| crystal | space group | case | observed | method | remark | cell volume per atom [Å³ per atom] |
|---|---|---|---|---|---|---|
| FeIr3 | P4/mmm, tetragonal | - | - | DFT (r2SCAN) | - | 13.8 |
| Ag2CuAu9 | C2/m, monoclinic | - | - | DFT-PBEsol | - | 16.5 |
| W2Mo2CrC5 | Pm, monoclinic | Amm2-ordered, unlike-pair fraction 0% | - | DFT-PBEsol | - | 9.9 |
| Ca3BAsO3 | P63/mmc, hexagonal | - | - | SCAN+rVV10 | - | 16.8 |
| CrAu2 | P63/mmc, hexagonal | - | - | DFT (LDA) | not the ground state; doubtful | 14.9 |
| Eu3GaP3 | Cmce | - | volume 25.75 Å³/atom (diffraction) | r2SCAN+rVV10 | - | 24.3 |
| CoNiAl2 | Pmma, orthorhombic | (010)-plane biaxial strain: +1% | - | PET-OMat-S (machine-learned potential) | - | 11.9 |
| WRh5 | P-62m, hexagonal | - | - | DFT-PBEsol | - | 13.8 |